Q: What does PBEsol+DMFT give for orthorhombic V4Nb2MoWS16 (No. 38)?
A: The electronic heat capacity coefficient γ is 70.87 mJ/(mol K²).

Q: What does r²SCAN give for hexagonal Mg2Zn (No. 189)?
A: The energy above hull is 12 meV/atom, the cohesive energy is 1.70 eV/atom, the states at Fermi level is 0.28 per eV per atom, the unenhanced Sommerfeld coefficient is 1.98 mJ/(mol K²) and the density is 3.31 g/cm³.

Q: What does r²SCAN give for orthorhombic Fe2IrPt6 (No. 69)?
A: The energy above hull is 40 meV/atom, the cohesive energy is 5.84 eV/atom, the states at Fermi level is 0.67 per eV per atom, the unenhanced Sommerfeld coefficient is 14.13 mJ/(mol K²), the density is 18.61 g/cm³ and the formation energy with spin-orbit coupling is -0.210 eV/atom.

Task: estimate the r²SCAN result for Ho2Co3Si5 (C2/c).
Answer: energy above hull 0.0 meV/atom, states at Fermi level 0.38 per eV per atom, unenhanced Sommerfeld coefficient 8.9 mJ/(mol K²), density 7.44 g/cm³ and net moment without 4f moments 0.69 μB per formula unit

Task: estimate the PBEsol+DMFT result for orthorhombic Mo5Ru3 (No. 65).
Answer: electronic heat capacity coefficient γ 22.448 mJ/(mol K²)

Q: What does r²SCAN give for monoclinic Li5Mg7 (No. 12)?
A: The energy above hull is 7 meV/atom, the cohesive energy is 1.70 eV/atom, the states at Fermi level is 0.33 per eV per atom, the unenhanced Sommerfeld coefficient is 9.4 mJ/(mol K²) and the density is 1.36 g/cm³.

Task: estimate the r²SCAN result for HgZnS2 (Pna21).
Answer: isochoric heat capacity (50 K) 34.0 J/(mol K), isochoric heat capacity (100 K) 59.2 J/(mol K), isochoric heat capacity (200 K) 84.4 J/(mol K), isochoric heat capacity (298 K) 92.0 J/(mol K), isochoric heat capacity (600 K) 97.6 J/(mol K) and isochoric heat capacity (1000 K) 99.2 J/(mol K)

Q: What does r²SCAN give for ZnGaON (Pmc21)?
A: The vibrational entropy (50 K) is 4.4 J/(mol K), the vibrational entropy (100 K) is 19.2 J/(mol K), the vibrational entropy (200 K) is 50.4 J/(mol K), the vibrational entropy (298 K) is 77.6 J/(mol K), the vibrational entropy (600 K) is 137.2 J/(mol K) and the vibrational entropy (1000 K) is 185.6 J/(mol K).

Q: What does r²SCAN give for rhombohedral Na2SrAg2As2 (No. 166)?
A: The energy above hull is 32 meV/atom, the cohesive energy is 2.84 eV/atom, the states at Fermi level is 0.005 per eV per atom, the unenhanced Sommerfeld coefficient is 0.084 mJ/(mol K²) and the density is 5.16 g/cm³.

Q: What does r2SCAN+U give for monoclinic FePO4·2H2O (No. 14)?
A: The isochoric heat capacity (50 K) is 19 J/(mol K), the isochoric heat capacity (100 K) is 59 J/(mol K), the isochoric heat capacity (200 K) is 121 J/(mol K), the isochoric heat capacity (298 K) is 162 J/(mol K), the isochoric heat capacity (600 K) is 223 J/(mol K) and the isochoric heat capacity (1000 K) is 253 J/(mol K).
Measurements on FePO4(H2O)2 (strengite, Pbca) find a heat capacity of 43.15 cal/(mol K) (298 K).

Q: What does r²SCAN give for trigonal NiAgSn2 (No. 164)?
A: The energy above hull is 41 meV/atom, the cohesive energy is 3.57 eV/atom, the states at Fermi level is 0.38 per eV per atom, the unenhanced Sommerfeld coefficient is 3.60 mJ/(mol K²), the density is 8.46 g/cm³ and the formation energy with spin-orbit coupling is -0.062 eV/atom.

Q: What does r²SCAN give for Mg4RhPtSi2 (P-6m2)?
A: The energy above hull is 0.0 meV/atom, the cohesive energy is 4.05 eV/atom, the states at Fermi level is 0.16 per eV per atom, the unenhanced Sommerfeld coefficient is 3.04 mJ/(mol K²), the density is 5.59 g/cm³ and the formation energy with spin-orbit coupling is -0.638 eV/atom.

Task: estimate the r²SCAN result for monoclinic Ca3Ag2Al4 (No. 12).
Answer: energy above hull 42 meV/atom, cohesive energy 3.25 eV/atom, states at Fermi level 0.41 per eV per atom, unenhanced Sommerfeld coefficient 8.64 mJ/(mol K²) and density 3.61 g/cm³

Q: What does PBEsol+DMFT give for a (001) slab of monoclinic CaNi2In2 (No. 12) (9.7-Å-thick slab)?
A: The electronic heat capacity coefficient γ is 9.250 mJ/(mol K²).

Task: estimate the PBEsol+DMFT result for rhombohedral vanadium diboride (VB2) (No. 166) (+0.8% [0001] uniaxial strain).
Answer: electronic heat capacity coefficient γ 1.272 mJ/(mol K²)
Experiment gives VB2 (P6/mmm) a Sommerfeld coefficient of 3.99 mJ/(mol K²) (from the heat capacity, on a strongly textured, nearly single-crystalline sample).

Q: What does r²SCAN give for Sr2InNbO6 (P21/c)?
A: The isochoric heat capacity (50 K) is 39 J/(mol K), the isochoric heat capacity (100 K) is 98 J/(mol K), the isochoric heat capacity (200 K) is 170 J/(mol K), the isochoric heat capacity (298 K) is 203 J/(mol K), the isochoric heat capacity (600 K) is 235 J/(mol K) and the isochoric heat capacity (1000 K) is 244 J/(mol K).

Task: estimate the r²SCAN result for monoclinic HfZrTiNi4As4 (No. 6).
Answer: energy above hull 34 meV/atom, cohesive energy 5.04 eV/atom, states at Fermi level 0.20 per eV per atom, unenhanced Sommerfeld coefficient 5.2 mJ/(mol K²), density 8.29 g/cm³ and formation energy with spin-orbit coupling -0.785 eV/atom

Task: estimate the r²SCAN result for orthorhombic In2GeS4 (No. 62).
Answer: vibrational entropy (50 K) 30.1 J/(mol K), vibrational entropy (100 K) 81.9 J/(mol K), vibrational entropy (200 K) 169.4 J/(mol K), vibrational entropy (298 K) 231.7 J/(mol K), vibrational entropy (600 K) 348.6 J/(mol K) and vibrational entropy (1000 K) 436.8 J/(mol K)

Q: What does r²SCAN give for hexagonal La3Co (No. 193)?
A: The energy above hull is 69 meV/atom, the cohesive energy is 4.11 eV/atom, the states at Fermi level is 1.18 per eV per atom, the unenhanced Sommerfeld coefficient is 11.16 mJ/(mol K²) and the density is 6.19 g/cm³.

Q: What does r2SCAN+rVV10 give for amorphous Si31As24Se45 (at.%) (remark: a learned potential made the glass)?
A: The vibrational entropy at 300 K is 4.05 k_B per atom and the zero-point energy is 38.8 meV/atom.

Q: What does r²SCAN give for tetragonal La2Pt4CuGa3 (No. 115)?
A: The energy above hull is 14 meV/atom, the cohesive energy is 5.28 eV/atom, the states at Fermi level is 0.45 per eV per atom, the unenhanced Sommerfeld coefficient is 10.6 mJ/(mol K²), the density is 11.56 g/cm³ and the formation energy with spin-orbit coupling is -0.960 eV/atom.

Task: estimate the r2SCAN+rVV10 result for monoclinic La4NiSe3 (No. 13).
Answer: energy above hull 43 meV/atom, cohesive energy 5.47 eV/atom, states at Fermi level 0.50 per eV per atom, unenhanced Sommerfeld coefficient 9.36 mJ/(mol K²) and density 6.35 g/cm³

Q: What does r²SCAN give for tetragonal V2Ru3In (No. 123)?
A: The energy above hull is 0.0 meV/atom, the cohesive energy is 5.41 eV/atom, the states at Fermi level is 0.76 per eV per atom, the unenhanced Sommerfeld coefficient is 10.80 mJ/(mol K²) and the density is 9.95 g/cm³.

Q: What does r²SCAN give for t-zirconia (ZrO2)?
A: The isochoric heat capacity (50 K) is 7.2 J/(mol K), the isochoric heat capacity (100 K) is 22.2 J/(mol K), the isochoric heat capacity (200 K) is 44.4 J/(mol K), the isochoric heat capacity (298 K) is 56.4 J/(mol K), the isochoric heat capacity (600 K) is 69.3 J/(mol K) and the isochoric heat capacity (1000 K) is 72.6 J/(mol K).
Experiment gives it a heat capacity of 51.6 J/(mol K) (tetragonal, ceramic, 298 K).

Task: estimate the PBEsol+DMFT result for the (100) surface of HfCo2Ga5 (I4/mmm) (5.9 Å film).
Answer: electronic heat capacity coefficient γ 24.824 mJ/(mol K²)

Q: What does r²SCAN give for antifluorite dicalcium stannide (Ca2Sn)?
A: The lowest optical phonon at the zone centre (negative if imaginary) is 148.3 cm⁻¹, the mean linear thermal expansion coefficient at 300 K is 13.40 10⁻⁶/K, the mean Grüneisen parameter at 300 K is 1.199, the heat capacity at constant pressure at 300 K is 73.17 J/(mol K) and the entropy at 298.15 K is 115.08 J/(mol K).

Task: estimate the r²SCAN result for Au7ZnAl2 (I4/mmm).
Answer: energy above hull 21 meV/atom, cohesive energy 3.49 eV/atom, states at Fermi level 0.30 per eV per atom, unenhanced Sommerfeld coefficient 7.0 mJ/(mol K²), density 14.05 g/cm³ and formation energy with spin-orbit coupling -0.241 eV/atom

Q: What does r²SCAN give for triclinic Nb2Ni5Te6 (No. 2)?
A: The energy above hull is 28 meV/atom, the cohesive energy is 4.19 eV/atom, the states at Fermi level is 0.46 per eV per atom, the unenhanced Sommerfeld coefficient is 14.0 mJ/(mol K²), the density is 7.15 g/cm³ and the formation energy with spin-orbit coupling is -0.361 eV/atom.

Q: What does r²SCAN give for rhombohedral Sr3Mg2Al7 (No. 166)?
A: The energy above hull is 13 meV/atom, the cohesive energy is 3.06 eV/atom, the states at Fermi level is 0.40 per eV per atom, the unenhanced Sommerfeld coefficient is 11.4 mJ/(mol K²) and the density is 3.00 g/cm³.

Task: estimate the r²SCAN result for trigonal CoRh5 (No. 164).
Answer: energy above hull 34 meV/atom, cohesive energy 5.30 eV/atom, states at Fermi level 1.15 per eV per atom, unenhanced Sommerfeld coefficient 16.26 mJ/(mol K²) and density 11.87 g/cm³

Q: What does r²SCAN give for monoclinic Bi2NiCoO6 (No. 14)?
A: The energy above hull is 50 meV/atom, the cohesive energy is 4.30 eV/atom, the states at Fermi level is 0.38 per eV per atom, the unenhanced Sommerfeld coefficient is 8.9 mJ/(mol K²), the density is 9.37 g/cm³ and the formation energy with spin-orbit coupling is -1.099 eV/atom.

Q: What does r²SCAN give for Ca6Rh2Ag (Immm)?
A: The energy above hull is 24 meV/atom, the cohesive energy is 3.22 eV/atom, the states at Fermi level is 0.50 per eV per atom, the unenhanced Sommerfeld coefficient is 10.71 mJ/(mol K²) and the density is 3.67 g/cm³.